1. Fr2GaF5 (#123): DFT (r2SCAN) calculated band gap 6.08 eV
2. Sr2ZnGe2O7 (P-421m): GW (G0W0@r2SCAN) calculated band gap 6.07 eV [observed: band gap 4.31 eV (powder, 295 K, diffuse reflectance)]
3. lanthanum sulfide iodide (#61): hybrid DFT (HSE06) calculated band gap 3.16 eV
4. K2PdSe2 (#36): DD-RSH-CAM calculated band gap 2.61 eV
5. Cr3Ge (#221): hybrid DFT (HSE06) calculated band gap 0.00 eV [observed: Cr3Ge (A15, Pm-3n): band gap 0 eV (a metal, no gap)]
6. SrNb6O16 (#38): hybrid DFT (HSE06) calculated band gap 3.14 eV
7. strontium orthogermanate (#139), under biaxial strain of +2% in the (001) plane, other dimensions fixed: RS-DDH calculated band gap 5.11 eV
8. RbCrS2 (#160), (10-10) in-plane biaxial strain of +2%: DFT-LDA calculated band gap 0.73 eV
9. Tl3Cr2PaSe6 (#12): hybrid DFT (HSE06) calculated band gap 0.00 eV
10. Ba2HI2Cl (#115): hybrid DFT (HSE06) calculated band gap 3.94 eV
11. Al2SiO5 (#63), at the lattice parameters of Al2TiO5: hybrid DFT (HSE06) calculated band gap 6.41 eV [observed: unstrained Al2SiO5 (Pnma): band gap 9.1 eV (single crystal, XPS valence edge plus core-level electron energy loss onset)]
12. yttrium scandate (#31): hybrid DFT (HSE06) calculated band gap 3.74 eV [observed: YScO3 (phase not stated): band gap 5.8 eV (film, co-sputtered on Ge)]
13. BaAg2GeSSe3 (#1), uniaxial [100] strain of -2%: evGW0@r2SCAN calculated band gap 1.35 eV
14. Y2CoFeCSi2 (Cm): DFT (PBEsol) calculated band gap 0.00 eV
15. ScRhIrGa (#216): hybrid DFT (HSE06) calculated band gap 0.00 eV
16. RuBiSb (P21/c), (100) surface, 11.4 Å film: DFT (PBEsol) calculated band gap 0.00 eV